Calculated properties

[GW (G0W0 from r²SCAN)] Al2Se3 (space group Pna2_1), under uniaxial strain of +1.6% in the [100] direction, other dimensions fixed: theoretical smallest direct gap = 2.005 eV [expt.: unstrained Al2Se3 (wurtzite, P63mc): band gap = 3.1 eV (298 K)]
[HSE] Ag2CdGeSe3Te (space group Cm): theoretical smallest direct gap = 0.686 eV
[HSE] Sc2InGaN4 (space group Cmmm), +3.6% (100) biaxial strain: theoretical smallest direct gap = 0.973 eV
[MN15] post-perovskite MgGeO3, -1% (001) biaxial strain: theoretical smallest direct gap = 7.346 eV [expt.: unstrained MgGeO3 (Pbca): optical gap = 5.68 eV (polycrystal, 295 K, diffuse reflectance)]
[GW (G0W0 from HSE06)] Ga4AlBN6 (space group P3m1): theoretical smallest direct gap = 4.147 eV
[MGGAC] Sn2CN4 (space group Aea2), -1.2% axial strain in the [001] direction: theoretical smallest direct gap = 2.680 eV
[TPSSh] PbHg2S2Se (space group Cmc21): theoretical smallest direct gap = 2.090 eV
[B1WC] Sc2InAlN4 (space group C2/m), -1.6% axial strain in the [100] direction: theoretical smallest direct gap = 3.022 eV
[HSE] CdSnGeO4 (space group Pmc21): theoretical smallest direct gap = 1.588 eV, hole mass (harmonic mean over directions) = 0.758 m_e
[HSE] MgZnSe2 (space group R-3m): theoretical smallest direct gap = 1.607 eV
[r²SCAN] CsMgP (space group P4/nmm): theoretical smallest direct gap = 1.705 eV
[M06-SX] tetradymite Bi2Te2S, under +6.75% shear between [1-100] and [0001]: theoretical smallest direct gap = 0.786 eV [expt.: unstrained Bi2Te2S (R-3m): band gap = 0.22 eV (polycrystal, from the Seebeck coefficient against temperature)]
[LDA] hexagonal GeSb4Te7 (space group P-3m1), under +4.5% shear between [0001] and [1-100]: theoretical smallest direct gap = 0.201 eV
[HSE] LiHfCoGe (space group F-43m), on the lattice of LiHfIrGe: theoretical smallest direct gap = 2.132 eV, shear modulus (Hill average) = 58.69 GPa, Young's modulus (Hill average) = 142.7 GPa, elastic constant C11 = 145.5 GPa, elastic constant C12 = 52.81 GPa, elastic constant C44 = 68.74 GPa
[r²SCAN+rVV10] Pb3HgTe4 (space group Pm): theoretical smallest direct gap = 1.060 eV
[GW (G0W0 from r²SCAN)] NaBiHf2O6 (space group Imm2): theoretical smallest direct gap = 4.720 eV
[HISS] Mg3Zn4O7 (space group R3m): theoretical smallest direct gap = 3.899 eV
[B1WC] B5Bi2As2Sb (space group R3m), +2% (0001) biaxial strain: theoretical smallest direct gap = 0.996 eV
[EV93] GaAl2P3 (space group Cc), -2% axial strain in the [100] direction: theoretical smallest direct gap = 2.377 eV
[HSE] CsZnTlH4 (space group I4mm): theoretical smallest direct gap = 3.143 eV
[DD-RSH-CAM] MgGa2Se2Te2 (space group C2), +2% (100) biaxial strain: theoretical smallest direct gap = 2.512 eV
[r²SCAN+rVV10] Ba2TiSnO6 (space group P4/mmm): theoretical smallest direct gap = 2.426 eV
[HSE] Y2CN2O2 (space group P-3m1): theoretical smallest direct gap = 5.227 eV
[GGA-PBEsol] AlBN2 (space group R3m), +3% (0001) biaxial strain: theoretical smallest direct gap = 3.866 eV